alpha-germanium selenide (Pnma, no. 62), 2 GPa | r2SCAN+rVV10 | bulk modulus: 41 GPa; vs lab value: GeSe (Pnma) at ambient pressure: bulk modulus = 37.9 GPa
ZrHf3N (Cm, no. 8) | r2SCAN | bulk modulus: 137 GPa
C16H12N2O2 (P-1, no. 2) | r2SCAN+rVV10 | bulk modulus: 16 GPa
Rb3KCl4F4 (Amm2, no. 38) | PET-MAD-S 1.6 (machine-learned potential) | bulk modulus: 24 GPa
ZnLaSrSbO6 (P-1, no. 2) | r2SCAN | bulk modulus: 148 GPa
Cd6PtPdSr2 (Amm2, no. 38) | PBEsol | bulk modulus: 56 GPa
Hf3Se4Te2 (P3m1, no. 156) | rVV10 | bulk modulus: 32 GPa
Cd3Ir4Si (I4/mmm, no. 139) | HSE06 | bulk modulus: 201 GPa
C18H20N4 (P-1, no. 2) | r2SCAN+rVV10 | bulk modulus: 11 GPa
In2PtZr6 (P-62m, no. 189) | r2SCAN | bulk modulus: 106 GPa
ThCr2Si2-type Ni2KSe2 | r2SCAN | bulk modulus: 44 GPa
AgP3Se6 (C2, no. 5) | r2SCAN+rVV10 | bulk modulus: 25 GPa
TiZr2As2 (P4/mbm, no. 127) | r2SCAN | bulk modulus: 134 GPa
RbPt2Se3 (R-3m) | r2SCAN+rVV10 | bulk modulus: 34 GPa
Al14GaZn (Amm2, no. 38) | r2SCAN | bulk modulus: 89 GPa
Ti2InN (R-3m) | MACE-MPA-0 (machine-learned potential) | bulk modulus: 138 GPa
Nb2CSe2 (P63mc, no. 186) | r2SCAN+rVV10 | bulk modulus: 72 GPa
Ni3K2S4 (Fddd, no. 70) | r2SCAN | bulk modulus: 31 GPa
A-site-ordered perovskite Mn4Cu3HoO12 | r2SCAN+U | bulk modulus: 222 GPa
IrSc2Si2 (P4/mbm, no. 127) | r2SCAN | bulk modulus: 151 GPa
Hf3Sb (Pm-3m, no. 221) | BEEF-vdW | bulk modulus: 116 GPa
Fe2RuIr6 (P-1) | r2SCAN | bulk modulus: 305 GPa
ZnPtCoTa (I-4m2, no. 119) | HSE06 | bulk modulus: 230 GPa
IrRh5Hf4 (C2/m, no. 12) | r2SCAN | bulk modulus: 212 GPa